orthorhombic cesium tetrathioarsenate (space group Pnma), Ho substitutional on Cs, 8d site (0.04, 0.54, 0.3) | HSE06 hybrid DFT (remark: 4f levels left out) | transition level (2+/0) above Ev: 1.97 eV | transition level (2+/0) below Ec: 1.50 eV
orthorhombic tetraindium triselenide (space group Pnnm), temperature: 300, bands: hse06, carriers: holes, doping: 19 | perturbation theory (r²SCAN) | high-frequency dielectric constant used as input to AMSET: 13.0
orthorhombic Zn2MgSSe2 (space group Imm2), (010) surface plane, 10.0-Å-thick slab | PBEsol+D3(BJ) (remark: doubtful: it includes the strain energy of another functional's geometry) | surface energy σ: 0.7 J/m^2
tetragonal ordered Ba0.5Sr1.5Zn (space group P4mm), (110) surface plane, 5.5-Å-thick slab | r²SCAN+SOC (remark: doubtful) | DOS near EF (about ±0.2 eV): 0.970 states/eV per atom
tetragonal bismuth oxychloride | r²SCAN+rVV10 | magnetic moment per atom: 0.0 Bohr magnetons per atom
orthorhombic VCuO4 (space group Imma) | r²SCAN+U+rVV10 | crystallographic density Dx: 4.65 g/cm^3 | energy above the lowest-energy combination of other phases: 130 meV atom⁻¹
stannite SnCdAg2S4, vacant Ag site | r²SCAN+rVV10 with HSE06 band edges | acceptor level (0/-) above Ev: 0.09 eV | acceptor level (0/-) below Ec: 1.22 eV
monoclinic Zn11AgSr (space group C2/m) | r2SCAN meta-GGA | plasma frequency ωp: 5.85 eV | root-mean-square Fermi velocity: 7.89 ×10⁵ m/s | ρ0 × λ: 12.4 ×10⁻¹⁶ Ω m² | ħω_p,min: 5.02 eV | maximum Drude plasma frequency: 6.88 eV | best-axis ρλ: 10.2 ×10⁻¹⁶ Ω m²
Ca(AsF6)2 (space group I-42d) | r2SCAN meta-GGA | crystallographic density Dx: 2.94 g/cm^3
D019 Co3Mo (space group P63/mmc) | r2SCAN meta-GGA | % change in a per 1% change in cell volume: 0.33 | percent c-axis strain at 1% volumetric strain: 0.34
rhombohedral MnBi3Ag3Se8 (space group R-3m) | r²SCAN with spin–orbit coupling | spin part of the magnetisation: 0.10 T
LaOCl on Cu2WS4 | r²SCAN+rVV10 with HSE06 band edges (remark: this method failed a lab check: barrier for holes) | VBO (Cu2WS4 relative to LaOCl): 1.68 eV
orthorhombic ScSF (space group Pmmn) | HSE06+D3 | cell volume per atom: 19 Å³/atom
orthorhombic InCuSeS (space group I212121), mobile electrons | r²SCAN with spin–orbit coupling (remark: The undoped crystal's own electrons and holes change the coefficient by 10 μV/K or more up to 10¹⁸ per cm³ at 600 K and up to 10¹⁹ at 900 K, and the second set's often at heavier doping and lower temperature too. Those values hang on the gap, and on giving electrons and holes the same relaxation time. r2SCAN usually makes a gap too narrow. HSE06 gives these bands a gap of 0.97 eV) | Seebeck coefficient α for a doping density of 1e+18/cm³ at 900 K: -99 uV/K | Seebeck coefficient α for a doping density of 1e+19/cm³ at 900 K: -117 uV/K
β-Al9Mn3Si | r2SCAN meta-GGA | mean onsite force constant of the manganese atoms: 202 N/m | mean onsite force constant of the aluminum atoms: 116 N/m | mean onsite force constant of the silicon atoms: 174 N/m
monoclinic IrPt2S6 (space group C2/m) | r²SCAN+rVV10 | imaginary dielectric function ε2 (interband only) at 3 eV: 13 | imaginary dielectric function ε2 (interband only) at 5 eV: 4.4
Mg5Sn2 (space group Ibam) | r2SCAN meta-GGA | shear modulus μ: 14.0 GPa | Young's modulus of elasticity: 38.3 GPa | Poisson's coefficient ν: 0.36 | crystallographic density Dx: 3.69 g/cm^3 | B: 46.4 GPa | universal anisotropy index A^U: 0.52
tetragonal TiMg30SrO32 (space group P4/mmm) | r²SCAN+U | main component Vzz of the EFG tensor at Sr: 0.35 ×10²¹ V/m² | asymmetry parameter η of the Sr EFG tensor: 0.00 | Sr quadrupolar coupling magnitude: 2.60 MHz | highest-frequency Sr NQR line: 0.434 MHz | main component Vzz of the EFG tensor at Ti: -5.82 ×10²¹ V/m² | asymmetry parameter η of the Ti EFG tensor: 0.00
cubic BaO (100)/cubic GaAs (110) | r²SCAN+rVV10 with HSE06 band edges | VBO (BaO relative to GaAs): 0.381 eV | CBO (BaO relative to GaAs): 2.30 eV
monoclinic MoVHf4N4 (space group Cm) | PBEsol+DMFT | long-time d-shell moment in the paramagnet (maximum over sites): 0.339 Bohr magnetons | largest instantaneous d-shell magnetic moment: 1.790 Bohr magnetons | m*/m_band: 1.210
spinel mercury chromium sulfide, temperature: 300 K | r2SCAN meta-GGA | phonon frequency below which 50% of the heat is carried: 57 cm⁻¹ | phonon frequency below which 90% of the heat is carried: 195 cm⁻¹
cubic Zn2PtSc (space group Fm-3m) | r2SCAN meta-GGA | Sc 3d partial density of states at the Fermi level per eV per Sc atom: 0.72 | Pt 5d partial density of states at the Fermi level per eV per Pt atom: 0.18 | Zn 3d partial density of states at the Fermi level per eV per Zn atom: 0.008
Ba2GeTe2Se2 (space group P21/m) | HSE06 with spin–orbit coupling | S (undoped, highest-σ direction, 900 K): -623 uV/K | Seebeck coefficient α without doping (second most conductive axis, T = 900 K): 345 uV/K | intrinsic thermopower along the third most conductive direction at 900 K: 688 uV/K
Ba4Hf3S10 (space group I4/mmm) | r²SCAN+rVV10 | average atomic basin volume of barium from Bader analysis: 27.4 Å³ | average atomic basin volume of hafnium from Bader analysis: 11.7 Å³ | average atomic basin volume of sulfur from Bader analysis: 29.2 Å³
monoclinic CoTeO4 (space group P21/c) | HSE06 hybrid DFT | calculated energy gap: 2.1 eV; vs observed: band gap 2.42 eV (dirutile-type monoclinic, optical absorption spectroscopy)
orthorhombic Mn3Te4 (space group Cmmm) | r2SCAN meta-GGA | largest atom-resolved magnetic moment: 4.39 Bohr magnetons | spontaneous magnetization: 0.81 T | absolute spin polarisation at the Fermi level: 100 % | energy of the lowest non-ferromagnetic order relative to the ferromagnetic state: 30.9 meV per magnetic atom
cubic LaN (100) on cubic AlP (100), coincidence cell 2 | r²SCAN+rVV10 | ideal work of separation (W_sep): 2.06 J/m^2 | shortest distance across the interface: 1.84 angstrom | interfacial dipole shift: -2.58 eV
orthorhombic AgYMgLi (space group Pmm2), SL with (m, n) = (2, 2) | r2SCAN meta-GGA (remark: doubtful: the cells may differ in a second way, such as a distortion that only some of them made, so their differences needn't come from the stated change) | DOS near EF (about ±0.4 eV): 0.728 states/eV per atom
Sr5Mn3O12F (space group P63/m) | r²SCAN+U | largest phonon frequency in the Brillouin zone: 869 cm⁻¹ | first moment of the normalized phonon density of states: 327 cm⁻¹ | TD derived from the average phonon frequency: 628 K | widest phononic band gap: 367 cm⁻¹ | zero-point vibrational energy: 60.9 meV atom⁻¹ | cv at 298 K: 0.508 J/g·K
hexagonal NbSrGe3 (space group P63/mmc) | r2SCAN meta-GGA | Nb quadrupolar coupling magnitude: 48.8 MHz | highest-frequency Nb NQR line: 8.13 MHz | main component Vzz of the EFG tensor at Ge: 3.91 ×10²¹ V/m² | asymmetry parameter η of the Ge EFG tensor: 0.45 | Ge quadrupolar coupling magnitude: 18.5 MHz | highest-frequency Ge NQR line: 3.04 MHz
monoclinic VHfCa2O6 (space group C2/m) | r²SCAN+U shifted to the HSE06 gap | calculated offset of the absorption onset above the band gap: 1.17 eV | direct optical absorption onset E_onset at 10 μm⁻¹: 4.45 eV | direct absorption coefficient at 589 nm: 0.00 per μm | ideal solar conversion efficiency of a 0.5 micron thick PV cell without phonon-assisted absorption: 3.5 %
Ba2NiF6 (space group I4/mmm), (103) surface, ending in half a plane of F over F and F, from the bulk band edges | HSE06 hybrid DFT | surface electron affinity χ: 1.9 eV